Calculated properties

wurtzite GaN [P63mc] by PBEsol => calculated Eg (direct) 1.895 eV [measured: band gap = 3.44 eV (direct)]
3R-AlCuO2, pressurized to 16 GPa by PBE => calculated Eg (direct) 2.568 eV
GaAlAs2 [P3m1], at 8 GPa by HSE06 => calculated Eg (direct) 2.050 eV
CdCl2 [R-3m], +2.4% biaxial strain in the (0001) plane by HSE06@PBE => calculated Eg (direct) 4.669 eV [measured: unstrained CdCl2 (R-3m): band gap = 6.4 eV (single crystal, near-normal-incidence reflectance)]
Y2O2S [P-3m1], on the lattice of La2O2S by PBEsol => calculated Eg (direct) 2.593 eV
PbBr2 [Fm-3m] by GW (G₀W₀@PBEsol) => calculated Eg (direct) 3.843 eV [measured: PbBr2 (Pnma): band gap = 4.1 eV (8 K, two-photon excitation spectroscopy)]
α-Ga2O3, (0001) plane strained biaxially by -0.5% by PBE => calculated Eg (direct) 2.640 eV [measured: unstrained Ga2O3 (α (corundum), R-3c): smallest direct gap = 5.3 eV]
calcite-type CdCO3 by HSE06 => calculated Eg (direct) 5.645 eV
Zn2GeSiN4 [Pc, No. 7], (001) plane strained biaxially by +0.75% by HSE06@PBE => calculated Eg (direct) 4.161 eV
SiGeP2O [P21], +1.5% biaxial strain in the (010) plane by HSE06@PBE => calculated Eg (direct) 2.335 eV
Si3Ge2Sn [Imm2], -0.5% biaxial strain in the (001) plane by HSE06@PBE => calculated Eg (direct) 0.806 eV
cubic spinel In2ZnO4 by HSE06@PBE => calculated Eg (direct) 2.869 eV
AlGaN2 [Pmn2_1, No. 31] by PBE0@PBE => calculated Eg (direct) 4.943 eV
Al4PAs3 [Pc, No. 7] by PBE0 => calculated Eg (direct) 2.812 eV
Mg2CdS3 [I-4m2, No. 119] by PBE0@PBE => calculated Eg (direct) 4.187 eV
MoSe2, atomically thin sheet, two monolayers in the same orientation, selenium above selenium by HSE06@PBE => calculated Eg (direct) 2.041 eV
PbTiO3 [P4mm], +1.5% biaxial strain in the (001) plane by GW (G₀W₀@PBEsol) => calculated Eg (direct) 3.635 eV
Janus SnSSe [P3m1, No. 156] by GW (G₀W₀@LDA) => calculated Eg (direct) 1.655 eV
antifluorite K2O by GW (G₀W₀@PBEsol) => calculated Eg (direct) 3.852 eV
InAlSc4N6 [C2, No. 5] by PBE => calculated Eg (direct) 1.756 eV
HfSiC2 [R3m, No. 160], (0001) plane strained biaxially by -0.5% by HSE06@PBE => calculated Eg (direct) 2.087 eV
Pb4SnSSe4 [I4mm, No. 107], +1% uniaxial strain parallel to [100] by PBE0 => calculated Eg (direct) 0.958 eV
BAlP2 [P-4m2, No. 115] by LDA => calculated Eg (direct) 0.587 eV
HfSnPb2O6 [P4/mmm, No. 123] by PBE => calculated Eg (direct) 2.514 eV